Simulation summary

1. lutetium orthosilicate (#14): GW (G0W0 from r²SCAN) calculated electronic band gap 7.20 eV; vs measured: Lu2SiO5 (C2/c): optical gap = 6.6 eV (8 K)
2. C16H12Cl2N2S3 (#15): hybrid DFT (HSE06) calculated electronic band gap 3.76 eV
3. Cl8 Mn1 Rb1 Sn2 (#2): hybrid DFT (HSE06) calculated electronic band gap 1.43 eV
4. Ti2 W1 (#164): DFT (r2SCAN) calculated electronic band gap 0.00 eV
5. Ir1 Mg6 Pd2 (#164), (0001) surface, thickness t = 8.5 Å: optB86b-vdW calculated electronic band gap 0.00 eV
6. F9 O3 V4 (#1): r²SCAN+U calculated electronic band gap 0.93 eV
7. P3 S1 Th2 (#51): optB86b-vdW calculated electronic band gap 0.00 eV
8. Bi2 Gd3 O8 (#8): r²SCAN+rVV10 calculated electronic band gap 0.09 eV
9. Ca1 O4 Sn2 (#74): DFT (r2SCAN) calculated electronic band gap 1.84 eV
10. Ca1 K2 S4 Sn1 (#121): hybrid DFT (HSE06) calculated electronic band gap 3.60 eV
11. potassium stannate (#62), start: r²SCAN: GW (G0W0 from r²SCAN) calculated electronic band gap 4.88 eV
12. ordered Hf0.5Ti0.5Si (#31): HISS calculated electronic band gap 0.00 eV
13. Er1 Se2 Tl1 (#166): hybrid DFT (HSE06) (remark: 4f levels left out) calculated electronic band gap 1.63 eV
14. Cs3RbAs4H4 (P1): hybrid DFT (HSE06) calculated electronic band gap 1.14 eV
15. Nowotny–Juza lithium zinc arsenide, +2% strain along the [110] axis, no transverse cell relaxation: DFT (LDA) calculated electronic band gap 0.41 eV; vs measured: unstrained LiZnAs (F-43m): band gap = 1.5 eV (direct)
16. C3 Hf4 In1 (#194): DFT (r2SCAN) calculated electronic band gap 0.00 eV